Y
First ionization potential: 6.22 eV

Lr
First ionization potential: 4.96 eV

Tb
First ionization potential: 5.86 eV

Sr
First ionization potential: 5.69 eV

Ni
First ionization potential: 7.64 eV

Os
First ionization potential: 8.44 eV

Mo
First ionization potential: 7.09 eV

W
First ionization potential: 7.86 eV

Np
First ionization potential: 6.27 eV

Se
First ionization potential: 9.75 eV